According to HSEsol, Hf3TaBi2As2 (space group P3m1) has a near-Fermi-level density of states (DOS, window half-width ≈ 0.2 eV) of 0.281 states/eV per atom.
According to r2SCAN meta-GGA, CaRh3SnGe (space group P-6m2) has an average Bader volume per Ca atom of 14.4 Å^3, an average Bader volume per Rh atom of 20.9 Å^3, an average Bader volume per Sn atom of 18.1 Å^3 and an average Bader volume per Ge atom of 15.4 Å^3.
At the GFN1-xTB (tight binding) level, hcp Ti (-0.5% uniaxial strain along [11-20]) shows a lowest Γ-point phonon frequency excluding acoustic modes (imaginary reported as negative) of 151.4 cm-1.
According to DFT (PBEsol), beta-brass (CuZn) (space group Pm-3m) has an E_form of -0.10 eV/atom. In experiments on it, the formation enthalpy is -23.9 kJ/mol.